First-principles data

crystal	symmetry	system	method	cell volume per atom [A^3/atom]	experiment
TiP-type ZrAs	P63/mmc	+1% biaxial strain in the (0001) plane	WC	20.1	unstrained ZrAs (P63/mmc): volume 20.16 Å³/atom (diffraction)